Computed values

Crystal; Space group; Case; measured; Functional; Remark; Result
Rh3Se8 on 3C-SiC(001); -; -; -; DFT-r2SCAN; -; γ_int 1.32 J/m²
CsSbF6; R-3; F vacancy, in the growth that favours it most; -; r2SCAN with HSE06 band edges; -; energy of defect formation with the Fermi level at the gap centre 0.93 eV
Hg2SiF6; P-1; -; -; r2SCAN+rVV10; -; formation enthalpy -2.54 eV/atom
Y2TaPd9; P4/mmm; -; -; DFT-r2SCAN; -; "small-sphere absorption in water over the 400–700 nm range 9.1 μm²/μm³; small-sphere absorption in water over the 700–1350 nm range 1.8 μm²/μm³"
tetragonal hafnium titanium germanide HfTiGe; I4/mmm, No. 139; -; -; SevenNet-l3i5 (machine-learned potential); -; lowest q = 0 optical phonon frequency ν_opt (minus sign if imaginary) 75.71 cm^-1
MgSnF6; R-3; -; -; DFT-r2SCAN; -; formation enthalpy -3.17 eV/atom
monoclinic rubidium uranium neptunium oxide Rb2U3NpO12; C2/m, No. 12; -; -; r2SCAN+U; -; "distance to the convex hull 55 meV/atom; density 6.10 g/cm³"
β-tungsten diphosphide; -; -; band gap = 0 eV (a metal, no gap); r2SCANh; -; theoretical band gap Eg 0.00 eV
tetragonal intermetallic Y4TiIr5; P4/mmm, No. 123; -; -; DFT-r2SCAN; -; "minimum titanium–iridium bond distance d_min 2.71 Å; minimum yttrium–iridium bond distance d_min 2.92 Å"
Li2CeSe2S; Cmmm; -; -; DFT-r2SCAN; -; "distance to the convex hull 53 meV/atom; cohesive energy of the solid 4.19 eV/atom; density 3.98 g/cm³"
orthorhombic scandium nickel germanide Sc3NiGe2; Pnma, No. 62; -; -; DFT-r2SCAN; -; theoretical band gap Eg 0.00 eV
tetragonal Be2SnSiP4; I-4, No. 82; -; -; DFT-r2SCAN; -; "BTE-calculated LTC along the a axis at room temperature using r2SCAN 46.24 W/(m K); κph(300 K) parallel to b from the Peierls–Boltzmann equation at the r²SCAN level 46.24 W/(m K); c-axis lattice thermal conductivity at room temperature from the Boltzmann transport equation with r2SCAN 36.88 W/(m K); phonon MFP at 50% of cumulative κL at room temperature from the Boltzmann transport equation with r2SCAN 511.4 nm; Tr(κL)/3 of the isotopically pure material at room temperature (BTE, r2SCAN functional) 47.48 W/(m K); relative weight of four-phonon processes in the scattering of heat-conducting phonons at room temperature (r2SCAN Boltzmann transport) 4.7 %"
MgIn2Sn6; C2/m; -; -; DFT-r2SCAN; -; "interband ε2 at 3 eV 28; interband ε2 at 5 eV 4.7"
orthorhombic YLiSSe; Cmm2, No. 35; -; -; GW (G0W0@PBEsol); -; theoretical band gap Eg 3.18 eV
tetragonal intermetallic Pd15GaBi4; P4/mmm, No. 123; -; -; DFT-r2SCAN; -; "partial DOS of Pd 4d states at EF per eV and Pd atom 0.46; partial DOS of Ga 4s states at EF per eV and Ga atom 0.047; partial DOS of Ga 4p states at EF per eV and Ga atom 0.18; partial DOS of Bi 6s states at EF per eV and Bi atom 0.054; partial DOS of Bi 6p states at EF per eV and Bi atom 0.87"
sulvanite Cu3NbTe4; P-43m; -; -; r2SCAN and r2SCAN+rVV10; -; total (electronic + ionic) dielectric constant 9.8
tetragonal intermetallic Au4Be3; I4/mmm, No. 139; -; -; DFT-r2SCAN; -; "shear modulus 42 GPa; elastic modulus (E) 115 GPa"
defect chalcopyrite CdAl2Te4; I-4; interstitial Al; -; r2SCAN+rVV10 with HSE06 band edges; further charges may be stable; emission FWHM at room temperature for hole capture in charge state +2 0.39 eV
uraninite (uranous oxide); -; -; shear modulus = 87 GPa (ceramic, 298 K), Young's modulus = 200 GPa, Poisson's ratio = 0.302 (cubic), C11 = 389.3 GPa (298 K), C12 = 121 GPa (single crystal, 300 K); HSEsol; -; "orientation-averaged shear modulus G 98.1 GPa; Young's modulus (isotropic average) 257 GPa; aggregate Poisson's ratio 0.309; elastic stiffness constant C11 411 GPa; elastic stiffness constant C12 130 GPa; elastic stiffness constant C13 130 GPa"
monoclinic tantalum sulfide Ta5S8; C2/m, No. 12; (2 0 1) surface, terminated by Ta over S; -; r2SCAN+rVV10; -; E_vac − EF 4.81 eV
CuSn2Sb3; Cm; -1% biaxial strain in the (001) plane; -; vdW-DF; -; DOS within ~0.4 eV of EF 0.223 states/eV per atom
monoclinic MgI2·2H2O; C2/m, No. 12; -; -; r2SCAN + spin-orbit coupling; -; "VB spin splitting 0.00 meV; valence-band spin-splitting coefficient α 0.00 eV Å; spin-splitting energy ΔE (CB) 0.00 meV; SOC-induced spin-splitting parameter α (conduction band) 0.00 eV Å"
monoclinic La2O2(SO4) (lanthanum oxysulphate); C2/c, No. 15; C substitutional on O (C_{O}), site 8f at 0.09 0.37 0.79; -; r2SCAN with HSE06 band edges; further charges may be stable; "E(4+/2+) - E_VBM 1.99 eV; E_CBM - E(4+/2+) 4.80 eV; E(2+/1-) - E_VBM 3.14 eV; E_CBM - E(2+/1-) 3.65 eV; E(1-/2-) - E_VBM 3.58 eV; E_CBM - E(1-/2-) 3.22 eV"
trigonal Sb2SiS6; P-31c, No. 163; -; -; r2SCAN+rVV10; -; "density 3.85 g/cm³; energy relative to competing phases 110 meV/atom; cohesive energy of the solid 3.53 eV/atom; density of states at the Fermi level 0.27 per eV per atom"